Computed values

r2SCAN gives Sr6NbO8 (space group Fm-3m) a ΔH_f of -2.96 eV/atom.
HSE06 predicts that Ta2VW3 (space group P4/mmm) has a ΔH_f of -0.07 eV/atom.
PET-OMATPES (a learned potential that was trained on r2SCAN), at its own relaxed structure and not DFT's gives Ti2Ag (space group I4/mmm) a ΔH_f of -0.07 eV/atom. Measurements on it find a formation enthalpy of -6.901 kJ/mol, or -0.02384 eV/atom (powder, direct synthesis calorimetry).
r2SCAN predicts that ScZr2N2 (space group Immm) has a ΔH_f of -1.60 eV/atom.
r2SCAN gives TlV5S8 (space group Cm) a ΔH_f of -1.17 eV/atom.
r2SCAN predicts that Ti2Mo2GeSi (space group P4mm) has a ΔH_f of -0.48 eV/atom.
r2SCAN predicts that Ni3CuGe4 (space group Pm) has a ΔH_f of -0.15 eV/atom.
r2SCAN gives CaAlF5 (space group P21/c) a ΔH_f of -4.02 eV/atom.
r2SCAN predicts that Ag2CdSiSe3Te (space group Cm) has a ΔH_f of -0.37 eV/atom.
r2SCAN gives K8(BO2)(BO3)2 (space group C2/m) a ΔH_f of -1.99 eV/atom.
PBEsol gives Ta2Nb2N5 (space group Cm) a ΔH_f of -1.29 eV/atom.
r2SCAN+rVV10 predicts that Ni5SbTe2 (space group I4/mmm) has a ΔH_f of -0.19 eV/atom.